First-principles data

Task: estimate the r2SCAN+rVV10 result for Bi2AuAgSr2 (P-6m2, hexagonal) (remark: metallic, and in good metals electrons carry most of the heat).
Answer: B/G 1.76, longitudinal speed of sound 3.08 km s⁻¹, sound velocity v_T (shear mode) 1.75 km s⁻¹, average speed of sound 1.95 km s⁻¹, Debye temperature θ_D 188 K and amorphous limit of the lattice thermal conductivity 0.38 W/(m·K)

Task: estimate the r²SCAN result for Mo6SnSe8 Chevrel phase (remark: metallic, and in good metals electrons carry most of the heat).
Answer: B/G 2.78, longitudinal speed of sound 3.69 km s⁻¹, sound velocity v_T (shear mode) 1.82 km s⁻¹, average speed of sound 2.05 km s⁻¹, Debye temperature θ_D 220 K and amorphous limit of the lattice thermal conductivity 0.53 W/(m·K)

Task: estimate the r²SCAN result for CuY4Ge8 (Pmm2, orthorhombic) (remark: metallic, and in good metals electrons carry most of the heat).
Answer: B/G 1.57, longitudinal speed of sound 4.96 km s⁻¹, sound velocity v_T (shear mode) 2.91 km s⁻¹, average speed of sound 3.23 km s⁻¹, Debye temperature θ_D 351 K and amorphous limit of the lattice thermal conductivity 0.80 W/(m·K)

Task: estimate the r2SCAN+rVV10 result for LiCSO3F3 (P2_1/c, monoclinic).
Answer: B/G 2.34, longitudinal speed of sound 3.50 km s⁻¹, sound velocity v_T (shear mode) 1.83 km s⁻¹, average speed of sound 2.05 km s⁻¹, Debye temperature θ_D 260 K and amorphous limit of the lattice thermal conductivity 0.73 W/(m·K)

Task: estimate the r²SCAN result for Ba2CuPO (P21/m).
Answer: B/G 1.92, longitudinal speed of sound 4.14 km s⁻¹, sound velocity v_T (shear mode) 2.30 km s⁻¹, average speed of sound 2.56 km s⁻¹, Debye temperature θ_D 265 K and amorphous limit of the lattice thermal conductivity 0.59 W/(m·K)

Task: estimate the r²SCAN result for AuAgLaSr (Amm2, orthorhombic) (remark: metallic, and in good metals electrons carry most of the heat).
Answer: B/G 3.01, longitudinal speed of sound 3.00 km s⁻¹, sound velocity v_T (shear mode) 1.44 km s⁻¹, average speed of sound 1.62 km s⁻¹, Debye temperature θ_D 157 K and amorphous limit of the lattice thermal conductivity 0.35 W/(m·K)

Q: What does r²SCAN give for In2Pt3NiY2 (P3m1, trigonal) (remark: metallic, and in good metals electrons carry most of the heat)?
A: The B/G is 3.22, the longitudinal speed of sound is 4.00 km s⁻¹, the sound velocity v_T (shear mode) is 1.88 km s⁻¹, the average speed of sound is 2.11 km s⁻¹, the Debye temperature θ_D is 233 K and the amorphous limit of the lattice thermal conductivity is 0.59 W/(m·K).

Task: estimate the r²SCAN result for Zn8PdTi2 (C2/m, monoclinic) (remark: metallic, and in good metals electrons carry most of the heat).
Answer: B/G 2.64, longitudinal speed of sound 4.75 km s⁻¹, sound velocity v_T (shear mode) 2.38 km s⁻¹, average speed of sound 2.67 km s⁻¹, Debye temperature θ_D 326 K and amorphous limit of the lattice thermal conductivity 0.89 W/(m·K)

Q: What does r2SCAN+rVV10 give for ZnCdTe2 (I-42d, tetragonal)?
A: The B/G is 2.54, the longitudinal speed of sound is 3.53 km s⁻¹, the sound velocity v_T (shear mode) is 1.79 km s⁻¹, the average speed of sound is 2.01 km s⁻¹, the Debye temperature θ_D is 190 K and the amorphous limit of the lattice thermal conductivity is 0.40 W/(m·K).

Q: What does r²SCAN give for ZnIrCa2 (Amm2, orthorhombic) (remark: metallic, and in good metals electrons carry most of the heat)?
A: The B/G is 1.93, the longitudinal speed of sound is 3.80 km s⁻¹, the sound velocity v_T (shear mode) is 2.11 km s⁻¹, the average speed of sound is 2.35 km s⁻¹, the Debye temperature θ_D is 243 K and the amorphous limit of the lattice thermal conductivity is 0.54 W/(m·K).

Task: estimate the r2SCAN+rVV10 result for SrSb2F12 (P-1, triclinic).
Answer: B/G 1.55, longitudinal speed of sound 3.33 km s⁻¹, sound velocity v_T (shear mode) 1.96 km s⁻¹, average speed of sound 2.17 km s⁻¹, Debye temperature θ_D 275 K and amorphous limit of the lattice thermal conductivity 0.73 W/(m·K)

Q: What does r²SCAN give for VCr4Ga (C2/m) (remark: metallic, and in good metals electrons carry most of the heat)?
A: The B/G is 1.15, the longitudinal speed of sound is 5.94 km s⁻¹, the sound velocity v_T (shear mode) is 3.76 km s⁻¹, the average speed of sound is 4.14 km s⁻¹, the Debye temperature θ_D is 519 K and the amorphous limit of the lattice thermal conductivity is 1.3 W/(m·K).

Q: What does r²SCAN give for In3AgBa (Cmcm, orthorhombic) (remark: metallic, and in good metals electrons carry most of the heat)?
A: The B/G is 2.17, the longitudinal speed of sound is 3.29 km s⁻¹, the sound velocity v_T (shear mode) is 1.76 km s⁻¹, the average speed of sound is 1.96 km s⁻¹, the Debye temperature θ_D is 192 K and the amorphous limit of the lattice thermal conductivity is 0.41 W/(m·K).

Q: What does r²SCAN give for In2PdTi (P4/mmm, tetragonal) (remark: metallic, and in good metals electrons carry most of the heat)?
A: The B/G is 2.28, the longitudinal speed of sound is 4.45 km s⁻¹, the sound velocity v_T (shear mode) is 2.34 km s⁻¹, the average speed of sound is 2.61 km s⁻¹, the Debye temperature θ_D is 295 K and the amorphous limit of the lattice thermal conductivity is 0.73 W/(m·K).

Q: What does r2SCAN+rVV10 give for Sn2CaP2 (R-3m, rhombohedral) (remark: metallic, and in good metals electrons carry most of the heat)?
A: The B/G is 1.42, the longitudinal speed of sound is 4.72 km s⁻¹, the sound velocity v_T (shear mode) is 2.84 km s⁻¹, the average speed of sound is 3.14 km s⁻¹, the Debye temperature θ_D is 324 K and the amorphous limit of the lattice thermal conductivity is 0.69 W/(m·K).

Q: What does r²SCAN give for Ga8AuMg2 (P4/mmm, tetragonal) (remark: metallic, and in good metals electrons carry most of the heat)?
A: The B/G is 10.1, the longitudinal speed of sound is 3.26 km s⁻¹, the sound velocity v_T (shear mode) is 0.97 km s⁻¹, the average speed of sound is 1.10 km s⁻¹, the Debye temperature θ_D is 125 K and the amorphous limit of the lattice thermal conductivity is 0.42 W/(m·K).

Q: What does r²SCAN give for RuMg23La6 (Fm-3m, cubic) (remark: metallic, and in good metals electrons carry most of the heat)?
A: The B/G is 1.70, the longitudinal speed of sound is 4.72 km s⁻¹, the sound velocity v_T (shear mode) is 2.71 km s⁻¹, the average speed of sound is 3.01 km s⁻¹, the Debye temperature θ_D is 302 K and the amorphous limit of the lattice thermal conductivity is 0.64 W/(m·K).

Task: estimate the r²SCAN result for Pd3Cu2Ga4 (C2/m) (remark: metallic, and in good metals electrons carry most of the heat).
Answer: B/G 5.52, longitudinal speed of sound 4.28 km s⁻¹, sound velocity v_T (shear mode) 1.63 km s⁻¹, average speed of sound 1.85 km s⁻¹, Debye temperature θ_D 228 K and amorphous limit of the lattice thermal conductivity 0.72 W/(m·K)

Experiment gives CrSiTe3 (R-3) a Debye temperature of 254 K (trigonal layered van der Waals, calorimetric, low-temperature heat capacity).
Q: What does r2SCAN+rVV10 give for CrSiTe3 (R-3, rhombohedral)?
A: The B/G is 1.59, the longitudinal speed of sound is 3.20 km s⁻¹, the sound velocity v_T (shear mode) is 1.87 km s⁻¹, the average speed of sound is 2.08 km s⁻¹, the Debye temperature θ_D is 204 K and the amorphous limit of the lattice thermal conductivity is 0.42 W/(m·K).

Task: estimate the r²SCAN result for InAg2BS4 (I-4, tetragonal).
Answer: B/G 4.16, longitudinal speed of sound 4.49 km s⁻¹, sound velocity v_T (shear mode) 1.92 km s⁻¹, average speed of sound 2.17 km s⁻¹, Debye temperature θ_D 237 K and amorphous limit of the lattice thermal conductivity 0.62 W/(m·K)

Q: What does r²SCAN give for MnFe6P4 (P-6m2) (remark: metallic, and in good metals electrons carry most of the heat)?
A: The B/G is 1.90, the longitudinal speed of sound is 6.00 km s⁻¹, the sound velocity v_T (shear mode) is 3.33 km s⁻¹, the average speed of sound is 3.71 km s⁻¹, the Debye temperature θ_D is 491 K and the amorphous limit of the lattice thermal conductivity is 1.4 W/(m·K).

Q: What does r²SCAN give for In2ZnPt2RhY3 (Amm2, orthorhombic) (remark: metallic, and in good metals electrons carry most of the heat)?
A: The B/G is 3.18, the longitudinal speed of sound is 4.05 km s⁻¹, the sound velocity v_T (shear mode) is 1.90 km s⁻¹, the average speed of sound is 2.14 km s⁻¹, the Debye temperature θ_D is 232 K and the amorphous limit of the lattice thermal conductivity is 0.58 W/(m·K).

Task: estimate the r²SCAN result for Al4Co5Ti (P4/mmm, tetragonal) (remark: metallic, and in good metals electrons carry most of the heat).
Answer: B/G 1.44, longitudinal speed of sound 7.35 km s⁻¹, sound velocity v_T (shear mode) 4.41 km s⁻¹, average speed of sound 4.88 km s⁻¹, Debye temperature θ_D 638 K and amorphous limit of the lattice thermal conductivity 1.7 W/(m·K)

Task: estimate the r²SCAN result for Ir4MgLa2As3 (P-4m2, tetragonal) (remark: metallic, and in good metals electrons carry most of the heat).
Answer: B/G 2.56, longitudinal speed of sound 4.44 km s⁻¹, sound velocity v_T (shear mode) 2.25 km s⁻¹, average speed of sound 2.52 km s⁻¹, Debye temperature θ_D 283 K and amorphous limit of the lattice thermal conductivity 0.70 W/(m·K)